Fr2NaLiSe2 (space group P-4m2), +3% uniaxial strain along [100]; TASK; calculated smallest direct gap 4.258 eV
Ag1 Al1 (space group Fd-3m), zinc substituting for aluminum, 1 of 16 replaced; r2SCAN meta-GGA; density of states within about 0.4 eV of the Fermi level 0.336 states/eV per atom
I2 P1 Ra3 (space group C2/m); r²SCAN+rVV10; nearest neighbours (Ra–P) 3.27 Å; nearest neighbours (Ra–I) 3.54 Å
CrSiF6·4H2O (space group P21/c); r²SCAN+U+rVV10; magnetic moment 0.20 μB/atom
ordered Ta0.25Nb0.75Ni2 (space group P3m1), ε_biax = +1% in the (10-10) plane; r2SCAN meta-GGA; lattice constant c 7.821 Å; density 10.04 g/cm³; mean distance to the nearest neighbour 2.486 Å; shortest distance from Ta to its first shell of neighbours 2.747 Å; longest distance from Ta to its first shell of neighbours 3.042 Å; strain normal to the (10-10) plane -0.848 %
Mg1 O4 Se1 (space group Cmce); r2SCAN meta-GGA; electron effective mass 0.47 m_e
Au2 Mg1 Sr1 Zn2 (space group P-3m1); PET-OMat-S (machine-learned potential); elastic constant C44 19.52 GPa; Poisson's ratio (Hill average) 0.317; longitudinal speed of sound in a polycrystal 3.245 km/s; transverse speed of sound in a polycrystal 1.681 km/s; elastic Debye temperature 201.4 K
B2 YIn (space group Pm-3m); r2SCAN meta-GGA; plasma energy 3.7 eV; root mean square Fermi speed 0.56 ×10⁶ m/s; states of both spins at Fermi level 0.45 per eV per atom; electron phonon coupling lambda 0.26; transport electron phonon coupling 0.37; phonon energy below which half of the transport coupling lies 8.7 meV
Au1 Ba3 In1 (space group Fmmm); r2SCAN meta-GGA; density 6.28 g/cm³; energy above competing phases 7 meV/atom; cohesive energy 2.96 eV/atom; states at Fermi level 0.72 per eV per atom
alpha-N (space group Pa-3), -3.6% strain along the [110] axis, no transverse cell relaxation; rVV10; calculated smallest direct gap 6.963 eV [experiment: N2 (Pa-3): optical gap = 8.5 eV (film, 6 K, VUV absorption)]
Pt1 S2 (space group R-3m), interstitial platinum, growth conditions giving the lowest defect formation energy; r²SCAN+rVV10 with HSE06 band edges; formation energy with Fermi level at valence band top (charge -1) 2.98 eV; formation energy with Fermi level at valence band top (charge -2) 4.67 eV
Cu2 Hf1 Se4 Zn1 (space group I-4); DFT-LDA; formation energy -0.57 eV/atom